formula  space group  system  functional  remark  result  measured
Sr2BeZrS5  Cmc21  -  r²SCAN  -  hole effective mass along [001] 1.2 m_e; hole effective mass along the a axis 1.7 m_e; hole mass along the b-axis 1.8 m_e  -
Cu2TeSe  R3m  -  r²SCAN  -  density of states at the Fermi energy including spin-orbit interaction 0.78 per eV per atom  -
Ti2CoAl3  P63/mmc  -  r²SCAN  -  Drude plasma energy ħΩ_p 2.48 eV; root mean square (RMS) electron velocity on the Fermi surface 2.88 ×10⁵ m/s; resistivity–mean free path product (ρλ) 23.9 ×10⁻¹⁶ Ω m²; ωp,min 2.41 eV; maximum plasma frequency 2.63 eV; ρλ product along the best axis 23.3 ×10⁻¹⁶ Ω m²  -
Nb21S8  I4/m  niobium–sulfur anti-site defect pair, charge: 0  r²SCAN  -  energy cost of swapping two nearby atoms 2.08 eV  -
BaSr2F6  I4/mmm  -  r2SCAN with HSE06 band edges  only lower bounds  p-type doping limit above the VBM 0.12 eV; n-type doping limit (E_CBM − EF) 0.58 eV  -
MgAl10O16  R3m  -  HSE  -  calculated energy gap 6.6 eV  -
LiMnS2  Pnnm  -  r²SCAN  -  electron effective mass m* 1.50 m_e  -
Sr2Pt4Sn3Si  P-4m2  -  r²SCAN  -  unscreened Drude plasma energy 4.75 eV; smallest principal value of unscreened ħω_p 2.86 eV; position of the lowest plasmon resonance 12.22 eV; plasmonic quality factor −ε1/ε2 at 633 nm 0.76; solar energy absorption of an opaque layer 35 %; light transmittance τv of a 10 nm layer 38 %  -
CaCo3Cu5  P3m1  -  r²SCAN  the magnetic order is undecided  maximum magnetic moment on an individual atom 1.94 μ_B; magnetization 0.52 T; magnitude of the spin polarisation of the Fermi-level density of states 23 %; energy advantage of parallel spin alignment over the best alternative arrangement 0.0 meV per magnetic atom  -
BaY6Si3B6O24F2  P3m1  hole transport  r2SCAN + SOC  The holes are so heavy that they may hop rather than move in bands, which the calculation assumes  thermopower at 300 K for a doping level of 1e+18 cm⁻³ 824 μV/K; thermopower at 300 K for a doping level of 1e+19 cm⁻³ 626 μV/K; thermopower at 300 K for a doping level of 1e+20 cm⁻³ 427 μV/K; thermopower at 300 K for a doping level of 1e+21 cm⁻³ 226 μV/K  -
LiRh2Ga  Fm-3m  -  r²SCAN  -  interband ε2 at 3 eV 12; interband ε2 at 5 eV 5.9  -
Ta2RuPd  P4/mmm  -  r²SCAN  -  g(EF) 0.70 per eV per atom  -
Na3LiSr2O4  Cm  +1% biaxial strain in the (100) plane  MACE-MPA-0+D3(BJ) (machine-learned potential)  -  elastic strain energy 1.107 meV/atom; average in-plane normal stress (+ tensile, − compressive) 1.198 GPa  -
Mg6IrPt2  P-3m1  -  r²SCAN  -  calculated energy gap 0.0 eV  -
B2AsP  P-4m2  -  r²SCAN  -  298 K rms displacement ⟨u_c²⟩^(1/2) of boron atoms 0.062 Å; rms displacement of B perpendicular to c at 298 K 0.063 Å; 298 K rms displacement ⟨u_c²⟩^(1/2) of arsenic atoms 0.052 Å; rms displacement of As perpendicular to c at 298 K 0.052 Å; 298 K rms displacement ⟨u_c²⟩^(1/2) of phosphorus atoms 0.054 Å; rms displacement of P perpendicular to c at 298 K 0.054 Å  -
Zr2CN  P3m1  -  rev-vdW-DF2  -  density of states within about 0.4 eV of the Fermi energy 0.255 states/eV per atom  -
ZnGa2AlAs4  I-42m  -  r²SCAN  -  reflectance dip wavelength 720 nm; minimum reflectance of the dip 11 %  -
Sr2Mo2O5  Cmmm  -  r²SCAN  -  volumetric mass density 6.28 g/cm3; energy relative to competing phases 177 meV/atom; cohesion energy 5.59 eV atom⁻¹; density of states at the Fermi level 0.20 per eV per atom  -
AsS  C2/c  at 4.5 GPa  LDA  -  mean atomic volume 19 Å³/atom  AsS (C2/c) at ambient pressure: volume = 25.36 Å³/atom (diffraction)
zinc-blende GaP  F-43m  diffusion of the Y_Ga-V_Ga complex, -3 charge state  HSE  -  migration energy (Em) for three-dimensional transport 2.55 eV  -
C12H8Ca2O6  P21/c  (001) surface, ending in H2O (out of C2H2O) over CaC2H, C, 2 C (out of C2H2O) and CO2  r2SCAN+rVV10  -  E_surf 0.5 J/m^2  -
BaCoRhAs2  I-4m2  -  r²SCAN  -  absolute value of the nuclear quadrupole coupling constant of cobalt 6.83 MHz; highest ν_NQR(Co) 1.46 MHz; electric field gradient (EFG) Vzz at rhodium nuclei 1.33 ×10²¹ V/m²; rhodium electric field gradient (EFG) asymmetry parameter 0.02; electric field gradient (EFG) Vzz at arsenic nuclei 0.42 ×10²¹ V/m²; arsenic electric field gradient (EFG) asymmetry parameter 0.11  -
LaV3O9  P21/m  La_i  r2SCAN with HSE06 band edges  further charges may be stable  zero-phonon line for hole capture in charge state +2 2.68 eV; Franck–Condon shift for hole capture at charge +2 0.40 eV; mean phonon energy ħω for hole capture at q = +2 85 meV; S (Huang–Rhys, lower bound) for h⁺ capture at q = +2 4.7; classical barrier ΔEb for non-radiative hole capture in the +2 charge state 3.23 eV; PL peak position for radiative hole capture by the +2 charge state 2.28 eV  -
Ta2Ge  Pnma  P at infinite dilution  r²SCAN  it replaces Ge  solution enthalpy at the solid solubility limit 0.38 eV; solute misfit volume -3.7 Å³ per solute atom  -